Calculated properties

formula; symmetry; case; method; remark; result; lab value
Cr1 Ga1 O4 Zn1; Imma; -; HSE06; -; largest absolute integrated magnetization in any Cr atomic sphere 2.47 Bohr magnetons; -
amorphous As22Si16Se62; -; -; r2SCAN+rVV10; a learned potential made the glass; "average Z*(As) 1.56 e; average Z*(Se) -1.14 e; average Z*(Si) 2.32 e"; -
ordered MgTe0.75S0.25; Pmn2_1; hole transport; r2SCAN + spin-orbit coupling; -; "peak τ-scaled power factor σS²/τ at 300 K 8.0 ×10¹⁰ W/(m K² s); peak τ-scaled power factor σS²/τ at 600 K 18 ×10¹⁰ W/(m K² s); peak τ-scaled power factor σS²/τ at 900 K 22 ×10¹⁰ W/(m K² s)"; -
α-SnS; -; at 2 GPa; r2SCAN; -; mean atomic volume 23.9 Å³/atom; SnS (Pnma) at ambient pressure: volume = 24.19 Å³/atom (diffraction)
zinc-blende CdTe; F-43m; As on Te's site, in the growth that favours it most; r2SCAN+rVV10 with HSE06 band edges; further charges may be stable; defect formation enthalpy with the Fermi energy at midgap 0.45 eV; -
ordered CdSe0.5S0.5; P-4m2; -; HSE06 + spin-orbit coupling; -; Seebeck coefficient S of the undoped material at 900 K -664 uV/K; -
gadolinium aluminum garnet (Gd3Al5O12); -; -; r2SCAN; -; "directionally averaged linear thermal expansion coefficient αL at 1000 K 8.5 ppm/K; directionally averaged linear thermal expansion coefficient αL at 1300 K 8.7 ppm/K"; -
As2 Cr1 Cs2; Ibam; -; r2SCAN; -; "mean-field estimate of the ordering temperature 1490 K; paramagnetic Curie temperature θp 1490 K; magnon energy bandwidth 691 meV"; -
Nb4 S8 Zn1; P6_3/mmc; -; r2SCAN; -; net magnetic moment μ 0.00 μB per atom; -
Al1 B4 P4 Sb1; I-4; -; r2SCAN; without LO-TO splitting; maximum zone-center phonon frequency (no LO-TO splitting) 727 1/cm; -
C1 N1 Th1; C2/m; -; r2SCAN; -; "modulus of rigidity (G) 36.7 GPa; Young's modulus (Y) 98.9 GPa; Poisson's ratio ν 0.35; ρ_calc 8.42 g/cm^3; modulus of hydrostatic compression 92.4 GPa; A^U 2.4"; -
F6 N1 O2 Rh1; P2/m; -; r2SCAN+rVV10; -; effective mass of electrons along the crystallographic a axis 7.9 mₑ; -